First-principles data

At the r²SCAN+rVV10, at 300 K with vibrations level, zinc-blende CdTe in #216 shows a volume at 300 K with vibrations by r2SCAN of 34.81 Å³ per atom. When it is measured, the volume is 34.01 Å³/atom (diffraction).
According to r²SCAN, at 300 K with vibrations, B2 Ni5 Y1 in #71 has a volume at 300 K with vibrations by r2SCAN of 11.15 Å³ per atom.
At the r²SCAN, at 300 K with vibrations level, HfTa3Ga2 in Fmm2 shows a volume at 300 K with vibrations by r2SCAN of 17.43 Å³ per atom.
According to r²SCAN, at 300 K with vibrations, Fe16 Ga7 Sc6 in #225 has a volume at 300 K with vibrations by r2SCAN of 14.96 Å³ per atom.